According to r²SCAN, Na₄Ag₂AsP (space group Amm2, No. 38) (at 300 K) has a lattice thermal conductivity within one 100 nm grain (a) of 1.4 W/(m K), a lattice thermal conductivity within one 100 nm grain (b) of 0.98 W/(m K) and a lattice thermal conductivity within one 100 nm grain (c) of 1.0 W/(m K). According to r²SCAN, FeNi₂GaN (space group P4/mmm, No. 123) has an absorption of a small sphere in water (400 to 700 nm) of 12 μm²/μm³ and an absorption of a small sphere in water (700 to 1350 nm) of 5.8 μm²/μm³. According to r2SCAN+U, SrFeIrO₆ (space group P312, No. 149) has a highest phonon frequency of 722 cm-1, a highest longitudinal phonon frequency at gamma of 722 cm-1, a mean phonon frequency of 346 cm-1, a Debye temperature of the mean phonon frequency of 664 K, a widest phonon gap of 24 cm-1 and a zero point energy of 64.4 meV/atom. At the r2SCAN+rVV10 level, NbVCTe₂ (space group P3m1, No. 156) shows a colour CIELAB (L*) of 73, a colour CIELAB (a*) of 3, a colour CIELAB (b*) of -5 and a colour CIELAB (C*) of 6. At the r²SCAN level, CsTbP₄O₁₂ (space group P2₁, No. 4) (remark: 4f levels left out) shows an energy above hull of 0.0 meV/atom and a density of 3.68 g/cm³. At the r2SCAN+rVV10 with HSE06 band edges level, an O dopant on a Cl site in C₁₃H₁₁ClCuN₃ (space group Cmc2₁, No. 36) (in equilibrium with the phases into which the crystal would decompose) (remark: further charges may be stable) shows a formation energy with Fermi level at valence band top (charge 0) of 0.88 eV and a formation energy with Fermi level at valence band top (charge -1) of 2.90 eV. According to r²SCAN, Y₃Fe₈Al (space group R3m, No. 160) has a plasma frequency of 1.69 eV, a rms Fermi velocity of 1.59 ×10⁵ m/s, a resistivity times mean free path of 31.3 ×10⁻¹⁶ Ω m², a lowest plasma frequency of 0.94 eV, a highest plasma frequency of 1.96 eV and a resistivity times mean free path along best axis of 24.3 ×10⁻¹⁶ Ω m². At the evGW0 level, vacancy-ordered double perovskite Cs₂TeBr₆ (on the r2SCAN+rVV10 structure) shows a calculated band gap of 3.5 eV. Measurements on it find an optical gap of 2.68 eV (powder, UV-visible absorption). At the r²SCAN level, TiPdPtGa (space group I4̄m2, No. 119) shows an interband ε2 (3 eV) of 17 and an interband ε2 (5 eV) of 10. At the r²SCAN level, BaYMgNbO6 (space group P1) shows an electronic permittivity of 4.31, an ionic permittivity of 16.2, a refractive index of 2.08, a birefringence of 0.053, a reflectance below the gap of 0.122 and an electronic polarisability of 16.0 Å³ per formula unit. According to r2SCAN shifted to the HSE06 gap, Na₄ZnNp₃N₈ (space group R3̄m, No. 166) has a calculated onset above band gap of 0.46 eV, an onset of direct absorption at 10 per μm of 2.89 eV, a direct absorption at 589 nm of 0.044 per μm and an efficiency of an ideal solar cell 0.5 μm thick by direct absorption of 12.3 %. At the r2SCAN+rVV10 level, TaP₄S₆Cl₅ (space group P1̄, No. 2) shows a distance to the next valence band of 0.00 eV. According to PET-OMAD-S (machine-learned potential), LiHfRhGe (space group F4̄3m, No. 216) has a shear modulus (Hill average) of 56.06 GPa, a Young's modulus (Hill average) of 148.9 GPa, an elastic constant C11 of 182.0 GPa, an elastic constant C12 of 125.0 GPa, an elastic constant C44 of 87.94 GPa and a Poisson's ratio (Hill average) of 0.328. According to r²SCAN, LiLa(CO₃)₂ (space group C2/c, No. 15) has a mean Bader basin volume (Li) of 3.0 Å³, a mean Bader basin volume (La) of 17.5 Å³, a mean Bader basin volume (C) of 3.1 Å³ and a mean Bader basin volume (O) of 14.4 Å³. At the r²SCAN level, Y₃IrAl₃Ge₂ (space group P6̄2m, No. 189) shows a reflectance (450 nm) of 51 %, a reflectance (550 nm) of 48 %, a reflectance (633 nm) of 50 % and a reflectance (650 nm) of 50 %. At the r2SCAN+rVV10 with HSE06 band edges level, a BaO(100) (Fm3̄m)/CoAl₂O₄(100) (Fd3̄m) stack shows a valence offset (film less substrate) of 1.85 eV and a conduction offset (film less substrate) of -0.0146 eV.